Calculated properties

trigonal Be4MgN3 [No. 164] by r2SCAN -> V/N 7.6 Å³/atom
seligmannite (CuPbAsS3) by MS2 -> V/N 22.4 Å³/atom [experimental value: volume = 22.49 Å³/atom (diffraction)]
trigonal Sc2LaNO2 [No. 164] by MACE-MPA-0 (machine-learned potential) -> V/N 13.1 Å³/atom
trigonal SnNiZnF6 [No. 149] by r²SCAN+U -> V/N 13.9 Å³/atom
Sr2PtAg3 [Cm] by r2SCAN -> V/N 24.3 Å³/atom
Ti5C2N3 [Immm] by PBEsol -> V/N 9.5 Å³/atom
tetragonal GaNbTa2 [No. 123] by r2SCAN -> V/N 17.1 Å³/atom
tetragonal Co2CaGeP [No. 107] by r2SCAN -> V/N 15.0 Å³/atom
tetragonal Bi2Ca4Sb [No. 122] by r²SCAN+rVV10 -> V/N 31.0 Å³/atom
L12 HgTi3 by r2SCAN -> V/N 18.0 Å³/atom [experimental value: volume = 18.07 Å³/atom (diffraction)]
monoclinic Sc8SbSi7O28 [No. 8] by PBEsol -> V/N 11.7 Å³/atom
orthorhombic AgSbSiO5 [No. 52] by r²SCAN0 -> V/N 13.3 Å³/atom
monoclinic 6H-perovskite Ir2CaBa3O9 by r2SCAN -> V/N 14.6 Å³/atom
rhombohedral K2MgC2O6 [No. 166] by r²SCAN+D4 -> V/N 11.8 Å³/atom
monoclinic C3Si7 [No. 8], ε_biax = +2.4% in the (001) plane by MEAM (force field) -> V/N 14.6 Å³/atom
triclinic Zr6Sc3C8 [No. 1] by r2SCAN -> V/N 13.9 Å³/atom
rock salt ZrS by rev-vdW-DF2 -> V/N 17.7 Å³/atom [experimental value: ZrS (P4/nmm): volume = 19.88 Å³/atom (diffraction)]
monoclinic ordered Rb0.5Na0.5Ag2AuS2 [No. 12] by r2SCAN -> V/N 26.8 Å³/atom
beta-cristobalite SiO2 [I-42d] by r2SCAN -> V/N 15.0 Å³/atom [experimental value: SiO2 (P3221): volume = 13.03 Å³/atom (diffraction)]
Ba2BiCoO5 [Pma2] by r²SCAN+U -> V/N 16.6 Å³/atom
hexagonal ordered Rb2K0.5Na0.5Bi [No. 187] by r2SCAN -> V/N 46.5 Å³/atom
triclinic FeMnLa2O6 [No. 2] by r²SCAN+U -> V/N 11.9 Å³/atom
monoclinic ordered PbS0.25Te0.75 [No. 12], +1.5% uniaxial deformation along [010] by PBEsol -> V/N 31.4 Å³/atom
Pd5Ag4 [I4/mmm] by PBEsol -> V/N 15.4 Å³/atom